| Formula | Symmetry | Case | Theory | Remark | Result | experiment |
|---|---|---|---|---|---|---|
| Sn₄Si₃C | P3m1 | biaxially strained by +0.75% in the (0001) plane | r²SCAN | - | volume 25 Å³ per atom | - |
| AsCl₃ (butter of arsenic) | P2₁/c | 8 GPa | PET-OMat-S+D3(BJ) (machine-learned potential) | - | volume 21 Å³ per atom | - |
| InAsO₄ (indium orthoarsenate) | Cmcm | - | r²SCAN | - | electronic permittivity 3.42; ionic permittivity 6.03; refractive index 1.85; birefringence 0.012; reflectance below the gap 0.089; electronic polarisability 8.38 Å³ per formula unit | - |
| Gd₂RuPt | P4/mmm | - | r²SCAN+rVV10 | - | energy of formation -0.8 eV per atom | - |
| MgZr(SO4)3 | R3c | - | r²SCAN | - | strongest Raman line 952 cm-1; strongest Raman line percent of area 18; strongest Raman line efficiency 52 ×10⁻⁹ per cm per sr; total Raman efficiency 290 ×10⁻⁹ per cm per sr; mean electronic permittivity 2.54 | - |
| HfTa₂Sn₃ | Cmmm | - | r²SCAN | - | density 11.11 g/cm³; energy above competing phases 43 meV/atom; cohesive energy 5.47 eV/atom; states at Fermi level 0.29 per eV per atom | - |
| MoWO₅ | I4mm | - | r²SCAN+SOC | - | density of states within about 0.2 eV of the Fermi level 0.378 states/eV per atom | - |
| PbVO₃ | P4mm | - | r²SCAN+U and HSE06 | signs depend on the cell's orientation | piezoelectric stress coefficient (e15) 0.89 C/m²; piezoelectric stress coefficient (e31) 1.25 C/m²; piezoelectric stress coefficient (e33) 1.67 C/m² | - |
| Sr₂HfS₃ | P6₃/mmc | - | HSE | - | computed band gap 0.3 eV | - |
| BiMn2O5 | Pbam | - | r²SCAN+D4, Reuss's bound, as under hydrostatic pressure | - | bulk modulus 145 GPa | bulk modulus = 138 GPa (synchrotron powder XRD in diamond anvil cell) |
| Y₃Mg₂AgAu₃ | Amm2 | - | r²SCAN | - | interband ε2 (3 eV) 6.7; interband ε2 (5 eV) 6.0 | - |
| Li₄FeNbW₂O₁₂ | P1 | - | r²SCAN | - | energy of formation -2.4 eV per atom | - |
| Sr₄Te₂BrCl₃ | Cm | - | HSE06+D3(BJ) | - | shear modulus (Hill average) 17.03 GPa; Young's modulus (Hill average) 44.37 GPa; highest zone-centre vibration of the computed cell 194.5 cm⁻¹; energy of mixing from Sr2TeBr2 and Sr2TeCl2 in the P-3m1 structure 5.090 meV/atom; Poisson's ratio (Hill average) 0.303; longitudinal speed of sound in a polycrystal 3.787 km/s | - |
| TaWSe4 | Pm | - | r²SCAN+rVV10 | - | bulk modulus 50 GPa | - |
| VW₂Si₆ | Immm | 4 GPa | GGA-PBEsol | - | density of states within about 0.2 eV of the Fermi level 0.297 states/eV per atom | - |
| Be₄ThN₄ | Cmmm | neutral vacancy on the nitrogen sublattice (V_N), μ_N at the N-rich limit | r²SCAN | - | defect formation energy 3.7 eV | - |
| C₇H₁₄N₄O₅S | P1 | - | r²SCAN+rVV10 | - | energy above hull 248 meV/atom; cohesive energy 4.35 eV/atom; density 1.72 g/cm³ | - |
| PdSiSe₃ | C2/m | - | r²SCAN+SOC | The undoped crystal's own electrons and holes change the coefficient by 10 μV/K or more up to 10¹⁸ per cm³ at 900 K, and the second set's often at heavier doping and lower temperature too. Those values hang on the gap, and on giving electrons and holes the same relaxation time. r2SCAN usually makes a gap too narrow | undoped carriers of each sign (600 K) 2.5e+15 per cm³; undoped carriers of each sign (900 K) 2.4e+17 per cm³ | - |
| FeSbSe | P21/c | Sb vacancy | r²SCAN with HSE06 band edges | further charges may be stable | transition level above valence band (+2/0) 0.65 eV; transition level below conduction band (+2/0) 0.52 eV; transition level above valence band (0/-2) 0.78 eV; transition level below conduction band (0/-2) 0.39 eV | - |
| ordered PbSe₀.₅Te₀.₅ | P4/mmm | - | GGA-PBEsol | - | computed band gap 0.0 eV | PbSe0.5Te0.5 (alloy, Fm-3m): band gap = 0.3 eV (300 K, optical gap) |
| B-type scandium sesquioxide | - | - | r²SCAN+rVV10 | - | volume 11 Å³ per atom | Sc2O3 (Ia-3): volume = 11.80 Å³/atom (diffraction) |
| C₅H₅Cs (CsCp) | Pnma | - | r²SCAN+rVV10 | - | gap slope with pressure -88.6 meV/GPa; computed gap slope with log volume 1.12 eV; computed least direct gap slope with log volume 1.10 eV; hydrostatic bulk modulus 12.6 GPa | - |
| rocksaline MgMoN₂ | - | +6.75% shear deformation between [0001] and [11-20] | r²SCAN+D3(BJ) | - | static permittivity 16 | - |
| G-phase Ta₆Fe₁₆Si₇ | Fm-3m | - | r²SCAN | - | density 10.05 g/cm³; energy above competing phases 72 meV/atom; cohesive energy 5.63 eV/atom | - |
| TiNbNi | I4mm | - | GGA-PBEsol | - | lowest optical phonon at the zone centre (negative if imaginary) 148.2 cm⁻¹ | - |
| Pb2ZnSnS4 | Pmm2 | - | PET-OMAD-S (machine-learned potential) | - | lowest optical phonon at the zone centre (negative if imaginary) -121.4 cm⁻¹ | - |
| Ba2TiTe4 | P21/m | - | r²SCAN+rVV10 | - | bulk modulus 26 GPa | - |
| Sr2InRuO6 | P21/c | - | r²SCAN | - | net moment 0.0 μB per atom | - |
| BeSc₆Br₁₀ | P-1 | - | r²SCAN+rVV10 | - | electrons per atom (filled shells, Sc 3d) 1.7; band centre from the valence band top (filled shells, Sc 3d) -2.68 eV; electrons per atom (filled shells, Br 4p) 5.4; band centre from the valence band top (filled shells, Br 4p) -4.92 eV | - |
| LiFe₅O₈ (lithium pentaferrite) | P4₃32 | for T = 300 K | r²SCAN+U | - | frequency below which heat is carried in 100 nm grains (50%) 77 cm-1; frequency below which heat is carried in 100 nm grains (90%) 155 cm-1 | - |
| Ba₂Ag₃P | Pmm2 | - | GGA-PBEsol | - | resistivity at 300 K 33 μΩ cm | - |
| 2H-aluminium nitride | - | hydrogen–magnesium defect pair (Hᵢ–Mg_Al) | r²SCAN | - | metastable transition level above valence band (0/-1) 4.39 eV; metastable transition level above valence band (-1/-2) 2.39 eV | - |